Calculated properties

Compound & Space group & System & Theory & Remark & Result & experiment \\
\hline
magnesium manganese sulfide Mg₄MnS₅ & C2/m, monoclinic & - & r2SCAN meta-GGA & - & effective electron mass at 2° to the a direction 2.3 mₑ; electron m* (∥ b) 3.0 mₑ; conduction-band effective mass at 2° from the normal to the (001) plane 31 mₑ & - \\
Cs2CaI2Cl2 & I4/mmm & - & r²SCAN+D3(BJ) & - & relative permittivity εr (electronic contribution, averaged over directions) 2.618; long-wavelength index of refraction (isotropic average) 1.618; linear birefringence (e-ray index minus o-ray index) -0.053 & - \\
silver gallium telluride AgGaTe₂ & I4̄2d, tetragonal & - & r²SCAN+D3(BJ) & doubtful: it includes the strain energy of another functional's geometry & ΔEf -0.31 eV atom⁻¹ & formation enthalpy = -140.2 kJ/mol \\
trigonal CaZn₂As₂(0001) with an orthorhombic Zr₂Se(010) overlayer & - & - & r²SCAN+rVV10 & this method failed a lab check: work of separation & work of separation per unit area 1.69 J/m^2 & - \\
orthorhombic NiGe(011) with a cubic V(110) overlayer & - & - & r²SCAN+rVV10 & - & work of separation per unit area 3.77 J/m^2; shortest interatomic distance across the interface 2.39 Å; ΔΦ (film relative to the substrate) 0.02 eV & - \\
C₂₀H₁₁Br₂NO₂ & P1̄, triclinic & - & r²SCAN+rVV10 & - & 2p orbital population per C atom (occupied states) 2.7; VBM-referenced center of mass of the occupied C 2p partial DOS -5.13 eV; 1s orbital population per H atom (occupied states) 0.7; VBM-referenced center of mass of the occupied H 1s partial DOS -5.96 eV; 2p orbital population per O atom (occupied states) 4.3; VBM-referenced center of mass of the occupied O 2p partial DOS -4.88 eV & - \\
Sc₆Ni₅Rh intermetallic & Cmmm, orthorhombic & - & r2SCAN meta-GGA & - & ε″ (interband, 0.5 eV) 36; ε″ (interband, 0.75 eV) 23; ε″ (interband, 1 eV) 12; ε″ (interband, 1.25 eV) 8.2; ε″ (interband, 1.5 eV) 7.5; ε″ (interband, 2 eV) 6.5 & - \\
ClF₃ & Pnma, orthorhombic & - & diffusion Monte Carlo on cohesion (with LDA's fixed nodes) & - & DMC cohesive energy 1.44 eV atom⁻¹ & - \\
Cd₃S₂Te & Cm, monoclinic & Cm ordering & r2SCAN meta-GGA & - & total energy with respect to the Imm2-ordered phase 0.000 meV per atom & - \\
Ta2Nb3O12 & Pbcn & - & r2SCAN meta-GGA & - & Fermi-level DOS including spin-orbit effects 0.33 per eV per atom; E_coh (SOC) 6.87 eV atom⁻¹ & - \\
molybdenum oxide MoO₃ & P6₃, hexagonal & - & r2SCAN meta-GGA & - & high-frequency relative permittivity 5.64; ionic dielectric constant 9.99; index of refraction 2.37; Δn 0.106; reflectance in the transparent region below the gap 0.166; αel 7.08 Å³ per formula unit & MoO3 (Pnma): electronic permittivity = 5.7, refractive index = 2.3 \\
copper indium boride Cu₂In₂B & Immm, orthorhombic & - & DFT (PBEsol) & - & bulk elastic modulus 99 GPa & - \\
C7H7BN2O & P21/c & - & r²SCAN+rVV10 shifted to the HSE06 gap & - & long-wavelength index of refraction 1.87; high-frequency relative permittivity 3.49; n(589 nm) 1.95; long-wavelength refractive-index anisotropy 0.336; birefringence (λ = 589 nm) 0.393; V-number 14 & - \\
lithium indium sulfide LiInS₂ & R3̄m, rhombohedral & - & PBEsol+D3 & without LO-TO splitting & highest-frequency Γ mode without LO–TO splitting 337 cm^-1 & LiInS2 (Pna21): highest zone-centre phonon = 400.4 cm⁻¹ (single crystal, polarized infrared reflectivity fit) \\
Y₂OTe₂ & Ibam, orthorhombic & - & r²SCAN+rVV10 & - & B/G ratio 2.47; longitudinal speed of sound 4.28 km s⁻¹; transverse sound velocity 2.20 km s⁻¹; vm 2.46 km s⁻¹; θ_Debye 251 K; glass limit of κ_lat 0.57 W/mK & - \\
Cr₂Sc₂Ge₂C & I4/mmm, tetragonal & - & r2SCAN meta-GGA & - & ⟨V_Bader⟩(Sc) 11.5 Å3; ⟨V_Bader⟩(Cr) 10.5 Å3; ⟨V_Bader⟩(Ge) 27.1 Å3; ⟨V_Bader⟩(C) 11.4 Å3 & - \\
KIBr₄ & I4/mcm, tetragonal & - & r²SCAN+rVV10 & - & atomic volume 35.7 Å³/atom & - \\
Fr2TlPdF6 & Fm-3m & - & r2SCAN meta-GGA & - & total magnetic moment per atom 0.00 μB per atom & - \\
zinc cobalt selenide ZnCo₂Se₄ & Fd3̄m, cubic & - & r2SCAN meta-GGA & - & high-frequency relative permittivity 14.7; ionic dielectric constant 0.77; index of refraction 3.84; Δn 0.000; reflectance in the transparent region below the gap 0.344; αel 25.4 Å³ per formula unit & - \\
palmierite-type Nb₂Ba₃O₈ & - & -2.4% equibiaxial strain in (0001), other strain components zero & r2SCAN meta-GGA & - & elastic strain energy 9.415 meV per atom; mean in-plane stress (negative in compression) -3.815 GPa & - \\
bilayer with PtSe₂ on top of HfS₂ & - & - & r²SCAN+rVV10 with HSE06 band edges & this method failed a lab check: barrier for holes & ΔEv (bottom layer relative to the top layer) -0.984 eV & - \\
gadolinium hafnium oxide Gd₂HfO₅ & C2/c, monoclinic & - & r2SCAN meta-GGA & - & hull distance 60 meV per atom; E_coh 7.30 eV atom⁻¹; theoretical density 8.20 g/cm3; heat of formation with spin-orbit effects included -3.720 eV atom⁻¹ & - \\
magnesium chromium germanide MgCr₆Ge₆ & Amm2, orthorhombic & - & r2SCAN meta-GGA & - & G-modulus 74.1 GPa; Young modulus 174 GPa; Poisson's ratio 0.17; theoretical density 6.39 g/cm3; inverse volume compressibility 86.6 GPa; universal elastic anisotropy (AU) 0.15 & - \\
Bi-IV & - & biaxial ε∥ = -1.5%, (010) plane & DFT (PBEsol) & - & lattice parameter a 11.17 Å; unit cell dimension b 6.766 Å; c 6.439 Å; theoretical density 11.41 g/cm3; mean nearest-neighbor separation 3.289 Å; d_min(Bi–first shell) 3.253 Å & Bi (Cmce): a = 4.53, c = 4.87 Å (film, 1 layer, 295 K, STM, on the paper's own axes); unstrained Bi (native bismuth, R-3m): density = 9.8 g/cm³ \\